Computed values

BiHgBaNa [F-43m, cubic], biaxial ε_∥ = +1.5%, (111) plane
functional: QSGW
calculated smallest direct gap: 1.274 eV

NaSc2BiO6 [R3], at 4 GPa
functional: HSE06
calculated smallest direct gap: 3.645 eV

AuLa2LiO2Te2 [P-4m2, tetragonal], (001) biaxial strain, ε_∥ = +1.5%, ε_⊥ = 0
functional: HSE06
calculated smallest direct gap: 2.139 eV
strain energy: 4.683 meV atom⁻¹
direction-averaged in-plane stress σ_ip (positive for tension): 2.408 GPa

Al2InP3 [I-4m2, tetragonal], (001) biaxial strain, ε_∥ = +2%, ε_⊥ = 0
functional: revTPSS
calculated smallest direct gap: 1.842 eV

NiAs-type magnesium telluride, uniaxially strained by +1% along [11-20]
functional: r²SCAN
calculated smallest direct gap: 2.637 eV
experimental value: unstrained MgTe (F-43m): band gap = 3.6 eV

AlGa4P4As (100) [I-4m2, tetragonal], thickness t = 5.8 Å
functional: HSE06
calculated smallest direct gap: 1.313 eV

CI4 (carbon tetraiodide) [I-42m, tetragonal]
functional: evGW@r2SCAN
calculated smallest direct gap: 3.811 eV
median optical transition energy: 9.649 eV

Mg3Cd2ZnTe6 [P-4m2]
functional: GLLB-SC
calculated smallest direct gap: 2.569 eV